Calculated properties

When cubic Au3Cu [Pm-3m] (uniaxial ε_[111] = -4.5%, ε⊥ = 0) is calculated with WC (remark: doubtful), the electronic density of states near the Fermi level (within about 0.2 eV) is 0.278 states/eV per atom and the average Fermi velocity is 8.947 10⁵ m/s.
When rhombohedral CdCl12Cs4Sc2 [R-3m] is calculated with MS0, the formation energy per atom is -2.13 eV/atom.
We ran r²SCAN+rVV10 shifted to the HSE06 gap on rhombohedral CeInTe2 [R-3m] and found that its theoretical absorption onset relative to the band gap is 0.31 eV, its direct optical absorption onset E_onset at 10 μm⁻¹ is 2.11 eV, its linear absorption coefficient (direct transitions, 589 nm) is 10 per μm and its ideal PCE at 0.5 μm absorber thickness (direct transitions only) is 15.1 %.
When tetragonal Hf2WZn [P4/mmm] is calculated with r2SCAN meta-GGA, the bare plasma frequency ωpl is 4.68 eV, the vF,rms is 4.60 ×10⁵ m/s, the λ × ρ0 is 10.8 ×10⁻¹⁶ Ω m², the smallest intraband plasma frequency is 3.68 eV, the maximum plasma frequency is 5.11 eV and the ρ0λ along the best axis is 9.06 ×10⁻¹⁶ Ω m².
When the (010) surface plane of monoclinic Fe2(SeO4)3 (iron(III) selenate) [P21/c] (terminated by O (out of Se2O3) over 2 O, O, a half layer of Se, O, Se2O2 (out of Se2O3), O, 2 O, 2 Fe, O, 2 O, O, 2 Fe, 2 O, O, Se2O3, O, 2 O, O and 2 Se, from the bulk band edges) is calculated with r²SCAN+U, the surface ionization potential is 10.07 eV.
When trigonal BiTeI (bismuth telluride iodide) [P3m1] is calculated with r²SCAN+rVV10, the layer height h from lowest to highest nucleus is 3.78 Å, the single-layer strain on separation from the parent crystal is 0.0 %, the bulk layer spacing d is 7.01 Å and the closest atomic contact between neighboring layers is 4.08 Å.
We ran r²SCAN+rVV10 on P41212 SiO2(100) on R3m GeTe(11-20) and found that its shortest nearest-neighbour distance across the interface is 1.81 Å.
When PdSn2 [Cmce] is calculated with r2SCAN meta-GGA, the theoretical E_gap is 0.00 eV. When PdSn2 (I41/acd) is measured, the band gap is 0 eV (a metal, no gap).
We ran r²SCAN+rVV10 on chalcopyrite copper gallium telluride and found that its calculated density is 6.00 g/cm3, its formation energy ΔEcp relative to the most competing phases is -33 meV per atom and its cohesive energy per atom is 3.36 eV/atom. As measured, CuGaTe2 (I-42d) has a density of 5.99 g/cm³ (chalcopyrite) and a cohesive energy of 3.239 eV per atom (heat of atomization).
We ran DFT (PBEsol) on tetragonal NScY2Zn [P4/mmm] and found that its electronic density of states near the Fermi level (within about 0.2 eV) is 0.763 states/eV per atom, its shear modulus (VRH average) is 64.01 GPa, its Hill-averaged Young's modulus is 156.7 GPa, its C11 is 189.9 GPa, its C12 is 23.08 GPa and its C13 is 60.31 GPa.
When rhombohedral Pt2SeTe [R3m] is calculated with r²SCAN+rVV10, the imaginary part of the dielectric constant due to interband transitions at 0.5 eV is 38, the imaginary part of the dielectric constant due to interband transitions at 0.75 eV is 20, the imaginary part of the dielectric constant due to interband transitions at 1 eV is 21, the imaginary part of the dielectric constant due to interband transitions at 1.25 eV is 26, the imaginary part of the dielectric constant due to interband transitions at 1.5 eV is 19 and the imaginary part of the dielectric constant due to interband transitions at 2 eV is 24.
When monoclinic AgBiSe3Sn [P21/m] is calculated with r²SCAN+rVV10, the hole eff. mass (b direction) is 0.20 m_e, the hole effective mass along a direction 18° from [10−1] is 0.90 m_e and the hole effective mass along a direction 13° from [101] is 2.0 m_e.
We ran r²SCAN+U on monoclinic FeNaO8Se2 [C2/m] (at a temperature of 300 K) and found that its median heat-carrier MFP is 5.5 nm, its median vg of heat-carrying phonons is 2.5 km s⁻¹ and its median lifetime of heat-carrying phonons is 2.5 ps.
We ran N12-SX on monoclinic KGeH3 (potassium germyl) [P21/m] and found that its theoretical E_gap is 3.23 eV.
When triclinic C16H20B2N2 [P-1] is calculated with HSE06 hybrid DFT, the theoretical E_gap is 2.51 eV.
When tetragonal C2Cr2Sr [I4/mmm] (ε_biax = +1% in the (001) plane, all other strains zero) is calculated with PET-OMat-S (machine-learned potential), the lowest Γ-point phonon frequency excluding acoustic modes (imaginary reported as negative) is -70.62 cm⁻¹.
We ran r²SCAN with HSE06 band edges on the aluminum self-interstitial in alpha-trilithium hexafluoroaluminate (remark: further charges may be stable) and found that its number of singly occupied orbitals in the +3 charge state is 0.00, its number of singly occupied orbitals in the +1 charge state is 0.00, its number of singly occupied orbitals in the 0 charge state is 1, its number of singly occupied orbitals in the -1 charge state is 0.00, its number of singly occupied orbitals in the -2 charge state is 1 and its number of singly occupied orbitals in the -3 charge state is 0.00.
We ran r2SCAN meta-GGA on SrAlGe [P63/mmc] and found that its R(450 nm) is 41 %, its R(550 nm) is 40 %, its R(633 nm) is 39 % and its R(650 nm) is 39 %.
We ran r²SCAN+rVV10 on aleksite (Bi2PbS2Te2) and found that its E_above_hull is 0.0 meV per atom, its cohesive energy per atom is 3.20 eV/atom, its calculated density is 7.40 g/cm3 and its E_form (SOC) is -0.336 eV/atom. In the lab, Bi2PbS2Te2 (aleksite, trigonal) shows a density of 7.8 g/cm³ (calculated from X-ray cell).
We ran r²SCAN+rVV10 on rhombohedral Bi3Rb3S8Sn [R-3m] and found that its main component Vzz of the EFG tensor at Rb is -6.79 ×10²¹ V/m², its Rb-site field-gradient asymmetry parameter is 0.19, its abs(CQ) for Rb is 21.9 MHz, its highest pure quadrupole resonance frequency of rubidium is 11.0 MHz, its main component Vzz of the EFG tensor at Bi is 3.67 ×10²¹ V/m² and its Bi-site field-gradient asymmetry parameter is 0.91.
When AuSn (0001) [P63/mmc] with a Ni2Si (101) [Pnma] overlayer is calculated with r²SCAN+rVV10, the ideal work of separation (W_sep) is 2.31 J/m², the shortest nearest-neighbour distance across the interface is 2.48 Å and the Φ(Ni2Si) − Φ(AuSn) is 0.57 eV.
We ran r²SCAN+rVV10 on orthorhombic CrScTe4 [Imma] and found that its avg. Bader charge (Sc) is 1.62 e, its avg. Bader charge (Cr) is 0.95 e and its avg. Bader charge (Te) is -0.64 e.
We ran r2SCAN meta-GGA on tetragonal CrCu2S4Si [I-42m] and found that its theoretical E_gap is 0.24 eV.
We ran r2SCAN meta-GGA on a (100) slab of Cu5NiPt4 (thickness t ≈ 13 Å (ordered-cell indices), Ag substitution at the outermost Cu sites) (remark: doubtful) and found that its work function Φ is 4.69 eV.